Calculated properties

Crystal & Symmetry & System & Theory & Remark & Result & experimental value \\
\hline
Au$_{3}$Zn$_{4}$ & R-3m, no. 166 & - & r²SCAN & - & calculated E$_{gap}$ 0.00 eV & - \\
Sr3Cu2Ga4 & C2/m & - & r²SCAN & - & ΔH$_{f}$ -0.39 eV atom⁻¹ & - \\
Y$_{4}$PtSe$_{3}$ & Cmmm, no. 65 & - & HSE06 & - & calculated E$_{gap}$ 0.00 eV & - \\
Sc$_{3}$MgRu$_{4}$ & R-3m, no. 166 & - & r²SCAN & - & imaginary dielectric function ε$_{2}$ (interband only) at 3 eV 12; imaginary dielectric function ε$_{2}$ (interband only) at 5 eV 12 & - \\
BiAs$_{3}$S$_{6}$ & P2$_{1}$/m, no. 11 & - & r2SCAN+rVV10 & - & theoretical density 4.58 g cm⁻³ & - \\
RuIr$_{3}$ & Pmmm, no. 47 & - & PET-OMAD-S (machine-learned potential) & - & bulk modulus K 372 GPa & Ir0.75Ru0.25 (alloy, Fm-3m): bulk modulus = 332 GPa (X-ray diffraction in a diamond anvil cell) \\
C$_{10}$H$_{9}$BrO$_{5}$ & P-1, no. 2 & - & r2SCAN+rVV10 & - & Br-site V$_{zz}$ 79.5 ×10²¹ V/m²; Br-site field-gradient asymmetry parameter 0.20; Br quadrupolar coupling magnitude 593 MHz; maximum bromine nuclear quadrupole resonance (NQR) frequency 299 MHz & - \\
NH4AgMoS4 & I-4 & - & r2SCAN+rVV10 and r2SCAN & - & average electronic contribution to the dielectric constant 5.60 & - \\
KCu$_{3}$Se$_{2}$ & C2/m, no. 12 & electron transport & r2SCAN + SOC & The undoped crystal's own electrons and holes change the coefficient by 10 μV/K or more up to 10¹⁸ per cm³ at 600 K and up to 10¹⁹ at 900 K, and the second set's often at heavier doping and lower temperature too. Those values hang on the gap, and on giving electrons and holes the same relaxation time. r2SCAN usually makes a gap too narrow. HSE06 gives these bands a gap of 1.02 eV & Seebeck coefficient at 900 K and a carrier concentration of 1e+18 cm⁻³ -127 μV/K; Seebeck coefficient at 900 K and a carrier concentration of 1e+19 cm⁻³ -184 μV/K; Seebeck coefficient at 900 K and a carrier concentration of 1e+20 cm⁻³ -116 μV/K & - \\
Na$_{4}$Al$_{3}$HSi$_{3}$O$_{12}$ & P-43n, no. 218 & - & r²SCAN & - & average volume per atom 14.5 Å³ per atom & - \\
SrGeOsO$_{6}$ & C2, no. 5 & - & r²SCAN & - & calculated E$_{gap}$ 0.61 eV & - \\
CaAg$_{2}$Al$_{2}$ & P4/nmm, no. 129 & - & r²SCAN & - & Fermi-level density of states 0.44 per eV per atom & - \\
Na5Hf2F13 & C2/m & interstitial H, in the growth that favours it most & r2SCAN with HSE06 band edges & - & formation energy for E$_{F}$ in the middle of the band gap 1.08 eV & - \\
Al$_{2}$Sn(BO$_{3}$)$_{2}$F$_{2}$ & I4$_{1}$/amd, no. 141 & V$_{\mathrm{B}}$ & DD-RSH-CAM & - & E(2-/3-) - E$_{VBM}$ 4.79 eV; E$_{CBM}$ - E(2-/3-) 2.58 eV & - \\
CsInNpF$_{6}$ & P312, no. 149 & - & r2SCAN+U & - & ΔH$_{f}$ -3.24 eV atom⁻¹ & - \\
CdP$_{4}$O$_{11}$ & P-1, no. 2 & - & r²SCAN & - & stiffness coefficient c$_{45}$ -0.6 GPa; stiffness coefficient c$_{46}$ 0.4 GPa; stiffness coefficient c$_{56}$ 2.4 GPa & - \\